[r2SCAN meta-GGA] MoCrP2 (space group P63/mmc): highest spin moment in any atom-centred sphere = 2.51 Bohr magnetons, E(best non-AM order) − E(best AM order) = -207 meV per magnetic atom
[r2SCAN with HSE06 band edges] Bi10Mo3O24 (space group C2), Bi on Mo's site, site 4c at 0.13 0.96 0.93, in the growth that favours it most (remark: further charges may be stable): formation energy at the VBM for charge state -1 = 3.40 eV
[r2SCAN meta-GGA] indium oxide In₂O₃ (space group No. 60): formation energy from the elements = -1.81 eV/atom; vs experiment: In2O3 (bixbyite, Ia-3): formation enthalpy = -926 kJ/mol
[r2SCAN+rVV10 with HSE06 band edges] cubic SrTiO₃(100)/cubic RbF(100) heterostructure: valence band step from RbF to SrTiO₃ = 2.68 eV, conduction band step from RbF to SrTiO₃ = -1.72 eV
[r2SCAN+rVV10] C10H18O10Sr (space group P-1): nearest-neighbour H–O distance = 0.97 angstrom, nearest-neighbour H–C distance = 1.09 angstrom, nearest-neighbour C–O distance = 1.22 angstrom, nearest-neighbour Sr–O distance = 2.46 angstrom
[r2SCAN meta-GGA] clinopyroxene CaZnGe2O6 (space group C2/c): position of the strongest Raman peak = 834 cm-1, strongest Raman peak area as % of total spectral area = 37, Raman scattering efficiency S of the strongest mode = 170 ×10⁻⁹ per cm per sr, total Raman scattering efficiency = 470 ×10⁻⁹ per cm per sr, average high-frequency dielectric constant ε_∞ = 3.48
[r2SCAN meta-GGA] lithium bismuth protactinium oxide LiBi₂PaO₆ (space group No. 14): ΔE_hull = 85 meV atom⁻¹, atomisation energy per atom = 5.22 eV/atom, density ρ = 7.91 g/cm³, formation enthalpy with spin-orbit coupling = -2.188 eV/atom
[HSE06 + SOC] Al0.625Ga0.375Sb/GaSb on GaSb(110): conduction band step from Al₀.₆₂₅Ga₀.₃₇₅Sb to GaSb = -0.409 eV, valence band step from GaSb to Al₀.₆₂₅Ga₀.₃₇₅Sb = -0.259 eV, calculated bandgap of Al₀.₆₂₅Ga₀.₃₇₅Sb = 1.261 eV, calculated bandgap of GaSb = 0.593 eV
[r2SCAN+rVV10] Ba-La-Rh compound BaLaRh (space group No. 166): absorption cross section per unit volume of a small sphere in water from 400 to 700 nm = 18 μm²/μm³, absorption cross section per unit volume of a small sphere in water from 700 to 1350 nm = 7.8 μm²/μm³
[r2SCAN meta-GGA] yttrium silver bismuth oxide Y₂AgBiO₆ (space group No. 146): number of 4d electrons per silver atom in filled states = 9.9, VBM-referenced center of mass of the occupied Ag 4d partial DOS = -1.49 eV, number of 4d electrons per yttrium atom in filled states = 1.1, VBM-referenced center of mass of the occupied Y 4d partial DOS = -3.09 eV, number of 6s electrons per bismuth atom in filled states = 1.0, VBM-referenced center of mass of the occupied Bi 6s partial DOS = -9.17 eV
[HSE06 with spin-orbit coupling] strontium palladium oxide SrPd₃O₄ (space group No. 223): calculated energy gap = 0.24 eV; vs experiment: band gap = 0.22 eV (cubic NaPt3O4-type, ceramic, transport measurements)
[r2SCAN meta-GGA] lithium manganese oxide LiMnO₄ (space group No. 63): bulk modulus divided by modulus of rigidity = 1.41, longitudinal elastic wave velocity (v_l) = 4.64 km/s, transverse sound velocity = 2.80 km/s, mean sound velocity v_m = 3.10 km/s, Debye temperature = 404 K, minimum lattice thermal conductivity κ_min = 1.1 W/mK
[r2SCAN+rVV10] face-centered cubic Pt(111) on an orthorhombic BaZnOS(010) substrate (remark: this method failed a lab check: work of separation): work per unit area to separate the interface into two free surfaces = 1.36 J m-2
[r2SCAN meta-GGA] zirconium cobalt silicide ZrCo₂Si₂ (space group No. 139): first moment of the normalized zirconium partial phonon density of states = 153 cm-1, first moment of the normalized cobalt partial phonon density of states = 253 cm-1, first moment of the normalized silicon partial phonon density of states = 376 cm-1
[r2SCAN meta-GGA] Ca-Y-Ag compound Ca₄YAg₅ (space group No. 123): 3d-projected local density of states at the Fermi level per eV per calcium atom = 0.83, 4d-projected local density of states at the Fermi level per eV per yttrium atom = 1.08, 4d-projected local density of states at the Fermi level per eV per silver atom = 0.041
[r2SCAN + SOC] orthorhombic CsAlH₄: spin splitting of the valence band = 0.00 meV, valence-band spin-splitting strength α_v = 0.00 eV Å, spin splitting Δ_CB = 0.00 meV, spin-splitting coefficient α for conduction electrons = 0.00 eV Å
[r2SCAN+rVV10] D8m V₅Si₃(110) on a rhombohedral SmSI(0001) substrate (remark: this method failed a lab check: work of separation): work per unit area to separate the interface into two free surfaces = 0.40 J m-2
[r2SCAN meta-GGA] Al2 Ga2 Ge1 O8 (space group No. 12): mean Ga–neighbor distance (4 nearest neighbors) = 1.952 angstrom, mean Al–neighbor distance (4 nearest neighbors) = 1.765 angstrom
[r2SCAN meta-GGA] ordered KAl₀.₅Ga₀.₅Te₂ (space group No. 121): formation energy from the elements = -0.90 eV/atom
[r2SCAN meta-GGA] In-Ga-Sn compound In₂GaSn₃ (space group No. 65): absorption cross section per unit volume of a small sphere in water from 400 to 700 nm = 3.5 μm²/μm³, absorption cross section per unit volume of a small sphere in water from 700 to 1350 nm = 1.0 μm²/μm³
[r2SCAN meta-GGA] PrP3O9·3H2O (space group P-6) (remark: 4f levels left out): band gap pressure coefficient = 106 meV/GPa, calculated derivative of the band gap with respect to ln V = -4.01 eV, calculated logarithmic volume derivative of the minimum direct bandgap = -4.66 eV, bulk modulus = 37.8 GPa
[r2SCAN+rVV10] cesium lithium technetium bromide CsLiTcBr₆ (space group No. 149): electron density-of-states effective mass = 12 m0, N_c at 300 K = 1e+21 cm⁻³, gap to the next-higher conduction band in the same spin channel = 0.00 eV, valence-band hole effective mass = 30 m0, density-of-states mass m_d* for holes = 11 m0, effective density of states in the valence band at 300 K = 9.5e+20 cm⁻³
[r2SCAN+rVV10] cesium silver bismuth bromide Cs₂AgBiBr₆ (space group No. 225): mean Bader basin volume V_Bader of Cs = 41.1 Å^3, mean Bader basin volume V_Bader of Ag = 18.7 Å^3, mean Bader basin volume V_Bader of Bi = 21.5 Å^3, mean Bader basin volume V_Bader of Br = 38.7 Å^3
[r2SCAN meta-GGA] strontium platinum oxide Sr₃Pt₂O₆ (space group No. 15), at 300 K: cubic anharmonic force as a percentage of the harmonic force at classical thermal displacements = 15, percent 4-phonon contribution to τ⁻¹ of heat-carrying phonons = 5, percentage of lattice thermal conductivity from wave-like tunnelling = 7
[r2SCAN+rVV10] cubic CoSi(100) on a tetragonal InGaP₂(100) [zincblende (110)] substrate: d_min (film–substrate) = 2.19 angstrom, interfacial dipole energy = -0.29 eV
[r2SCAN meta-GGA] HfTiP2 (space group P-3m1): absolute value of eQV_zz/h at the titanium nucleus = 10.8 MHz, position of the highest-frequency peak in the titanium NQR spectrum = 2.31 MHz
[HSE06 hybrid DFT] F3 O1 Pd2 (space group No. 6): calculated energy gap = 0.83 eV
[OFR2] AuBe5-type HfNi₅: cell volume per atom = 11.9 Å^3/atom
[r2SCAN meta-GGA] Ti-Pd-Zn compound Ti₄Pd₅Zn (space group No. 123): product of resistivity and electron mean free path along the least favourable axis = 14.1 ×10⁻¹⁶ Ω m²
[r2SCAN with HSE06 band edges] BiTa7O19 (space group P-6c2), F on O's site, site 12l at 0.42 0.09 0.65, in the growth that favours it most (remark: further charges may be stable): formation energy with the Fermi level at midgap = -0.41 eV
[r2SCAN+rVV10] C₁₀H₆Br₄Cl₂CoN₂ (space group No. 117): main component V_zz of the EFG tensor at Cl = -8.20 ×10²¹ V/m², η_Q(Cl) = 0.65, absolute value of eQV_zz/h at the chlorine nucleus = 16.2 MHz, position of the highest-frequency peak in the chlorine NQR spectrum = 8.65 MHz
[r2SCAN meta-GGA] Sc-Pd-Ga compound ScPdGa₅ (space group No. 123), neutral Sc antisite on the Pd site (Sc_Pd), 28-atom cell, from the pure elements: E_f = 2.07 eV